{"formula": "LiIrAl2", "sg": "Fm-3m", "xc": "PBEsol", "lowest optical phonon at the zone centre (negative if imaginary) [cm⁻¹]": 210.8, "mean linear thermal expansion coefficient at 300 K [10⁻⁶/K]": 10.18, "mean Grüneisen parameter at 300 K": 1.667, "heat capacity at constant pressure at 300 K [J/(mol K)]": 87.88, "entropy at 298.15 K [J/(mol K)]": 98.72}
{"formula": "Mg3Sb2", "sg": "C2/m", "experiment": "Mg3Sb2 (P-3m1): linear thermal expansion coefficient 22.3 10⁻⁶/K (polycrystal, 300 to 773 K, dilatometry), heat capacity 120 J/(mol K) (290 to 373 K), standard entropy 136.7 J/(mol K) (298 K)", "xc": "PET-OMAD-S (machine-learned potential)", "mean linear thermal expansion coefficient at 300 K [10⁻⁶/K]": 16.99, "mean Grüneisen parameter at 300 K": 1.488, "heat capacity at constant pressure at 300 K [J/(mol K)]": 121.10, "entropy at 298.15 K [J/(mol K)]": 188.65}